We ran HSE06 on monoclinic Ag2SiF8 (C2/m) and found that its calculated least direct gap is 2.70 eV. In the lab, Cu2O (Pn-3m) shows a band gap of 2.17 eV (0 K). We ran r2SCAN on cubic red copper oxide (Fd-3m) and found that its calculated least direct gap is 1.28 eV. When monoclinic C3H7N3O5 (C2/c) is calculated with r²SCAN+rVV10, the calculated least direct gap is 5.42 eV. In experiments on CuGaSe2 (I-42d), the band gap is 1.63 eV (chalcopyrite, 298 K). When chalcopyrite CuGaSe2 (I-42d) (on the r2SCAN structure) is calculated with PBE0, the calculated least direct gap is 1.96 eV. When inverse perovskite Sr3GeO (Pnma) is calculated with HSE06, the calculated least direct gap is 0.78 eV. We ran HSE06 on HgGa4As4Se (R3m) and found that its calculated least direct gap is 0.87 eV, its calculated band gap with spin-orbit coupling is 0.74 eV, its density is 5.93 g/cm³ and its energy above competing phases is 7 meV/atom. We ran HSE06 on monoclinic Cr3RbO8 (C2/m) and found that its calculated least direct gap is 3.25 eV. When monoclinic trizinc diarsenate (P2_1/c) is calculated with r2SCAN, the calculated least direct gap is 3.16 eV. When monoclinic MoMnKO4F (C2/c) is calculated with HSE06, the calculated least direct gap is 4.06 eV, the calculated band gap with spin-orbit coupling is 4.02 eV, the density is 3.55 g/cm³ and the energy above competing phases is -20 meV/atom. We ran HSE06 on monoclinic CdCO2I2 (P2_1/c) and found that its calculated least direct gap is 3.46 eV. We ran HSE06 on trigonal BeAcGeH (P3m1) and found that its calculated least direct gap is 1.61 eV, its calculated band gap with spin-orbit coupling is 0.85 eV and its calculated least direct gap with spin-orbit coupling is 1.47 eV. We ran HSE06 on monoclinic MnAgRbCl6 (C2) and found that its calculated least direct gap is 1.67 eV. When orthorhombic Ga4InI5 (Immm) is calculated with r²SCAN+rVV10, the calculated least direct gap is 1.31 eV and the calculated band gap with spin-orbit coupling is 1.21 eV. Experiment gives Pb3O4 (P42/mbc) a band gap of 2.14 eV (red lead). We ran HSE06 on minium (trilead tetraoxide) and found that its calculated least direct gap is 2.16 eV, its calculated band gap with spin-orbit coupling is 2.03 eV and its calculated least direct gap with spin-orbit coupling is 2.08 eV. When trigonal Al2MgTe2S2 (P-3m1) is calculated with HSE06, the calculated least direct gap is 3.61 eV. We ran HSE06 on triclinic VO2F·H2O (P1) and found that its calculated least direct gap is 4.00 eV. We ran r2SCAN on Rb2KTlF6 (C2/m) and found that its calculated least direct gap is 4.66 eV and its calculated band gap with spin-orbit coupling is 4.49 eV. We ran HSE06 on Mg11Zn(NO3)2(OH)14F8 (P1) and found that its calculated least direct gap is 4.39 eV. We ran HSE06 on monoclinic PdCoLi4O6 (C2) and found that its calculated least direct gap is 2.78 eV. When orthorhombic CdCu2GeSe2S2 (Fmm2) is calculated with HSE06, the calculated least direct gap is 1.22 eV and the calculated band gap with spin-orbit coupling is 1.20 eV. When NiSbAsO6 (P-31c) is calculated with HSE06, the calculated least direct gap is 4.36 eV and the calculated band gap with spin-orbit coupling is 3.99 eV. When RbTbSe2 (R-3m) (on the r2SCAN+rVV10 structure) is calculated with LC-ωPBE (remark: 4f levels left out), the calculated least direct gap is 8.36 eV. When Si2ON2 (Cmc21) is calculated with PBEsol, the calculated least direct gap is 4.94 eV. When monoclinic C14H2F10N2O2 (P2_1/c) is calculated with r²SCAN+rVV10, the calculated least direct gap is 3.40 eV. We ran r²SCAN+rVV10 on Rb4CrS4 (P42/nmc) and found that its calculated least direct gap is 1.31 eV. When monoclinic PmP3O9 (Cc) is calculated with HSE06 (remark: 4f levels left out), the calculated least direct gap is 7.57 eV. Experimentally, LaAlO3 (R-3c) has a band gap of 5.6 eV (single crystal, optical measurement). Experimentally, LaAlO3 (perovskite, R-3c) has a band gap of 5.6 eV. We ran HSE06 on triclinic lanthanum aluminium oxide (P-1) and found that its calculated least direct gap is 6.06 eV and its calculated band gap with spin-orbit coupling is 6.01 eV. When rhombohedral InNa2RbF6 (R3) is calculated with HSE06, the calculated least direct gap is 7.36 eV and the calculated band gap with spin-orbit coupling is 7.29 eV. When Mg2TaNi3Bi3 (Cc) is calculated with HSE06, the calculated least direct gap is 0.60 eV, the calculated band gap with spin-orbit coupling is 0.44 eV and the calculated least direct gap with spin-orbit coupling is 0.62 eV. When monoclinic C2H2BrN3Zn (P2_1/c) is calculated with HSE06, the calculated least direct gap is 5.85 eV and the calculated band gap with spin-orbit coupling is 5.76 eV. We ran HSE06 on triclinic AuFeBrCl3 (P1) and found that its calculated least direct gap is 2.61 eV and its calculated band gap with spin-orbit coupling is 2.35 eV. We ran HSE06 on triclinic V2AuO6 (P-1) and found that its calculated least direct gap is 1.67 eV and its calculated band gap with spin-orbit coupling is 1.55 eV.